formula, symmetry, system, lab value, theory, mean atomic volume [Å^3/atom]
LuAuO₂, "P6₃/mmc, #194", -, -, HSE, 15.8
WC, "P4/nmm, #129", biaxially strained by +1.5% in the (100) plane, unstrained WC (P-6m2): volume = 10.32 Å³/atom (diffraction), GGA-PBEsol, 10.5